DFT results

glassy Si0.46Se0.54
functional: r2SCAN+rVV10
remark: a learned potential made the glass
density: 3.222 g/cm³
Young's modulus: 28.066 GPa
mean coordination: 2.923
mean bond length: 2.316 Å
formation energy: -0.272 eV/atom

wurtzite-derived BeSiN2, under uniaxial strain of -2.4% in the [010] direction, other dimensions fixed
functional: PBEsol
static permittivity: 8.5

Mg3VS4 (Pm-3m, cubic)
functional: r²SCAN
energy of formation: -1.55 eV/atom

ordered Cd0.25Zn0.75Se (P-4m2, tetragonal), ε_biax = -1.5% in the (110) plane
functional: DD-r2SCANH
calculated smallest direct gap: 2.372 eV
measured: Cd0.25Zn0.75Se (alloy, F-43m): band gap 2.46 eV (film, 15 K, photoluminescence)

rhombohedral SrCN2(01-12) contacted by tetragonal RuO2(100)
functional: r2SCAN+rVV10 with HSE06 band edges
remark: this method failed a lab check: a barrier's change between two metals on one substrate
electron barrier: 3.00 eV
hole barrier: 1.40 eV

AgSbO3/KTa0.5Sb0.5O3 on AgSbO3(001)
functional: a dielectric-dependent hybrid with spin–orbit coupling
remark: this method failed a lab check: barrier for electrons
electron barrier from the first layer into the second: 3.209 eV

PbNb2O6 (C2/m, monoclinic), ε_biax = +1.5% in the (001) plane
functional: MACE-MPA-0 (machine-learned potential)
lowest optical phonon at the zone centre (negative if imaginary): 50.49 cm⁻¹

ReB2-type RuB2 (P63/mmc, hexagonal), +1% [0001] uniaxial strain
functional: LDA
density of states within about 0.2 eV of the Fermi level: 0.353 states/eV per atom
energy relative to the unstrained cell: 2.087 meV/atom
uniaxial stress, positive in tension: 7.795 GPa

LiAg2Al (Fm-3m), on the lattice of YAg2Al
functional: r²SCAN
density of states within about 0.2 eV of the Fermi level: 0.310 states/eV per atom
mean Fermi velocity: 11.51 10⁵ m/s
Drude plasma energy (mean over directions): 7.545 eV
resistivity times mean free path, ρλ (mean over directions): 10.28 10⁻¹⁶ Ω m²

Ga4Al3P3Sb4 (R3m, rhombohedral), shear strain of +2.25% between the [0001] and [1-100] directions
functional: HSE06
calculated smallest direct gap: 0.187 eV
energy relative to the unstrained cell: 1.467 meV/atom
shear stress: 0.826 GPa

Ba3CuIn2 (C2/c, monoclinic)
functional: r²SCAN
mean Bader charge (Ba): 1.09 e
mean Bader charge (Cu): -0.93 e
mean Bader charge (In): -1.17 e

Sc2C (P-3m1, trigonal)
functional: rev-vdW-DF2
density: 3.19 g/cm³
energy above competing phases: 38 meV/atom
states at Fermi level: 0.99 per eV per atom

Os (P63/mmc, hexagonal)
functional: vdW-DF3-opt2
bulk modulus: 416 GPa
measured: bulk modulus 411 GPa (hcp, powder, 300 K, angle-dispersive XRD in diamond anvil cell)

Li2PdO2 (Immm)
functional: r²SCAN
energy of formation: -1.50 eV/atom

CrH2P3O10 (P21/c, monoclinic)
functional: r2SCAN+U
energy above hull: 0.0 meV/atom
density: 2.78 g/cm³

K2Cd3SnP4 (Cm, monoclinic), 119Sn Mössbauer spectrum
functional: r2SCAN+rVV10
isomer shift against CaSnO3 or SnO2 (Sn): 1.69 mm/s
quadrupole splitting (Sn): 0.63 mm/s
field gradient Vzz (Sn): -7.05 ×10²¹ V/m²
field gradient's asymmetry (Sn): 0.71

Ba7MnFe6F34 (C2/m, monoclinic)
functional: HSE06
electronic permittivity: 2.37
refractive index: 1.54
birefringence: 0.009
reflectance below the gap: 0.045
electronic polarisability: 54.9 Å³ per formula unit

Li5NBr2 (Immm)
functional: r²SCAN
lowest optical phonon at the zone centre (negative if imaginary): 81.92 cm⁻¹

Ac2O2(SO4) (C2/c, monoclinic)
functional: r²SCAN
energy above hull: 0.0 meV/atom
cohesive energy: 5.96 eV/atom
density: 7.13 g/cm³
formation energy with spin-orbit coupling: -2.948 eV/atom

Ca2Pd6SiP (Pmmn, orthorhombic)
functional: r²SCAN
plasma frequency: 3.07 eV
rms Fermi velocity: 4.30 ×10⁵ m/s
resistivity times mean free path: 23.6 ×10⁻¹⁶ Ω m²
lowest plasma frequency: 2.62 eV
highest plasma frequency: 3.60 eV
resistivity times mean free path along best axis: 17.9 ×10⁻¹⁶ Ω m²

Ba2OsO6 (P-3m1)
functional: r²SCAN
lowest optical phonon at the zone centre (negative if imaginary): 91.72 cm⁻¹
mean electronic relative permittivity: 5.415
long-wavelength refractive index (mean over directions): 2.327

YCd2NpO6 (R3)
functional: r2SCAN+U
energy above hull: 74 meV/atom
density: 7.51 g/cm³

Y3VO7 (C2221)
functional: r²SCAN
remark: has imaginary modes; without LO-TO splitting
top optical phonon: 811 cm-1

NaBH4 (P42/nmc)
functional: r²SCAN
highest phonon frequency: 2465 cm-1
mean phonon frequency: 985 cm-1
Debye temperature of the mean phonon frequency: 1890 K
widest phonon gap: 1069 cm-1
zero point energy: 183.2 meV/atom
isochoric specific heat at 298 K: 1.88 J/(g K)